[DFT-r2SCAN] Rb4LiCu3F12 (I4/mmm): net magnetization = 0.00 μB per atom
[DFT-r2SCAN] (-211) triclinic ordered Ge0.1875Si0.8125 surface (P1), GeSi7-terminated, with Ge2Si6 beneath and, on the other side, Ge2Si6-terminated, with GeSi7 beneath: mean specific surface energy = 1.58 J m⁻², average tensile surface stress (τ_11 + τ_22)/2 = 0.4 N/m
[DFT-r2SCAN] tetragonal ZnZr4 (I4/m): reflectivity at 450 nm = 58 %, reflectivity at 550 nm = 62 %, reflectivity at 633 nm = 60 %, reflectivity at 650 nm = 60 %
[DFT-r2SCAN] monoclinic W2GdTlO8 (C2/c): electron effective mass m* = 2.20 m_e
[r²SCAN+D4] CdSb (R-3m): calculated E_g = 0.00 eV; vs lab value: CdSb (Pbca): band gap = 0.45 eV (300 K, quoted from Ermanis and Miller)
[DFT-HSE06] orthorhombic MgRb2SiS4 (Fddd): calculated E_g = 4.07 eV
[r²SCAN+rVV10 shifted to the HSE06 gap] orthorhombic magnesium telluride (Pmmn): n(0) = 2.24, optical permittivity ε_opt = 5.03, refractive index at a wavelength of 589 nm = 2.38, long-wavelength birefringence = 0.060, optical birefringence at 589 nm = 0.073, Abbe number V_d = 12
[DFT-r2SCAN] Ba4Sn9Bi3 (P63/mmc): Fermi-level density of states = 0.44 per eV per atom
[DFT-r2SCAN] tetragonal ordered In0.5Ga0.5Te (P4/mmm), at 1.5 gigapascals (remark: doubtful): density of states within about 0.2 eV of the Fermi energy = 0.426 states/eV per atom, average Fermi velocity = 8.155 10⁵ m/s
[DFT-r2SCAN] monoclinic PdSr2Na3O6 (C2/m): electric field gradient V_zz at Sr = 7.11 ×10²¹ V/m², EFG asymmetry parameter η at the Sr site = 0.44, magnitude of the Sr quadrupole coupling constant = 52.5 MHz, highest ν_NQR(Sr) = 8.61 MHz
[DFT-r2SCAN] rhombohedral Hf4CaS8 (R-3m): mean atoms-in-molecules (AIM) charge on Ca = 1.53 e, mean atoms-in-molecules (AIM) charge on Hf = 2.12 e, mean atoms-in-molecules (AIM) charge on S = -1.25 e
[r²SCAN+rVV10] rhombohedral GdNaSe2 (R-3m): average on-site force constant of Na = 30 N/m, average on-site force constant of Gd = 124 N/m, average on-site force constant of Se = 88 N/m